Values from experiment

In the laboratory, C5H11O5N (Cc, Z = 4, 122 K, diffraction) shows a volume of the conventional unit cell of 736 Å³.
According to lab measurements, C4H6O5N3Cl (Pca21, Z = 4, 100 K, diffraction) has a volume of the conventional unit cell of 756 Å³.